Crystal	Space group	Case	Functional	Orientation-averaged linear thermal expansion coefficient αL(300 K) [ppm/K]	Grüneisen parameter at 300 K	Heat capacity at 300 K under constant pressure [J/(mol K)]	Third-law entropy at 298.15 K [J/(mol K)]	lab value
CsCl-type FeSi	-	under 6 GPa	r2SCAN	7.388	1.938	41.38	35.08	FeSi (P213) at ambient pressure: linear thermal expansion coefficient = 13 10⁻⁶/K (298 K), heat capacity = 49.2 J/(mol K) (298 K), standard entropy = 11 cal/(mol K) (298 K)
Mo₆SnGe	No. 200	-	r2SCAN	6.523	1.898	190.64	238.16	-
Nb₆RuIr	No. 200	-	PBEsol	5.380	1.576	193.44	258.56	-
Ga₂AsP	No. 8	-	r2SCAN	5.200	0.716	90.24	115.88	GaP0.5As0.5 (alloy, F-43m): linear thermal expansion coefficient = 5.91 10⁻⁶/K (lattice constant measurements)
trigonal BaSi₂	-	-	r2SCAN	10.21	1.105	69.45	94.74	BaSi2 (Pnma): linear thermal expansion coefficient = 8.2 10⁻⁶/K (293 to 923 K)
SnP₃	No. 166	-	PBEsol	10.10	0.765	90.24	116.24	-
OsSe₂	No. 205	-	r2SCAN	6.557	1.591	69.78	84.66	-
gamma-CuI	-	under 0.5 GPa	PBEsol	12.03	1.220	49.14	88.18	CuI (F-43m) at ambient pressure: linear thermal expansion coefficient = 19.2 10⁻⁶/K, standard entropy = 96.7 J/(mol K) (298 K); CuI (sphalerite, F-43m) at ambient pressure: heat capacity = 52.6 J/(mol K)
calcite-type GaBO₃	-	-	PET-OMAD-S (machine-learned potential)	6.663	1.265	78.95	66.65	-
TaNi₃	No. 69	-	PBEsol	8.509	1.911	95.28	118.72	-
Ti₃GeO₈	No. 21	-	r2SCAN	3.789	0.832	216.8	186.4	-
lonsdaleite (C)	-	-	PBEsol	1.033	0.753	6.319	2.433	C (diamond, Fd-3m): linear thermal expansion coefficient = 1 10⁻⁶/K (298 K), Grüneisen parameter = 1.1 (293 K, from expansion); C (phase not stated): heat capacity = 8.53 J/(mol K), standard entropy = 5.7 J/(mol K) (298 K)
ZrSiSe	No. 129	-	PBEsol	8.410	1.293	68.49	80.46	-
monteponite (CdO)	-	-	PBEsol	12.71	1.939	45.84	57.74	linear thermal expansion coefficient = 13.2 10⁻⁶/K (NaCl type, mean coefficient on heating, labelled alpha-1000), heat capacity = 43.4 J/(mol K) (298.15 K, evaluated compilation), standard entropy = 54.8 J/(mol K) (monteponite, 298.15 K)
Pt	No. 225	-	PBEsol	8.270	2.572	25.79	40.69	linear thermal expansion coefficient = 9 10⁻⁶/K (at STP), Grüneisen parameter = 2.54 (fcc), heat capacity = 26.1 J/(mol K), standard entropy = 41.6 J/(mol K) (298.15 K, evaluated compilation)
Pt₄Se₃S	No. 121	-	r2SCAN	4.008	0.761	184.32	265.68	-
B2 YAg	-	-	PBEsol	12.89	1.641	50.84	94.10	-
In₄BiP₃	No. 215	-	PET-OMAD-S (machine-learned potential)	5.802	0.685	186.64	297.60	-
cubic AlN	No. 216	-	PBEsol	3.089	0.776	30.58	20.58	AlN (P63mc): heat capacity = 30.1 J/(mol K) (298 K), standard entropy = 20.2 J/(mol K) (298.15 K, evaluated compilation); AlN (hexagonal, P63mc): linear thermal expansion coefficient = 5.7 10⁻⁶/K
L10 PdCu	P4/mmm	-	r2SCAN	13.11	2.267	49.54	71.12	-
CaIn3Pd4	Im-3m	-	PET-OMAD-S (machine-learned potential)	18.01	2.634	201.60	336.72	-
Os₃RuSe₈	No. 148	-	r2SCAN	6.793	1.585	278.9	335.5	-
rock-salt TiN	No. 225	-	LDA	6.182	1.795	36.70	28.74	linear thermal expansion coefficient = 9.3 10⁻⁶/K (cubic), heat capacity = 36.2 J/(mol K), standard entropy = 7.24 cal/(mol K) (298 K, nonstoichiometric compound)
AlGaN₂	No. 8	-	r2SCAN	3.090	0.769	65.04	51.68	-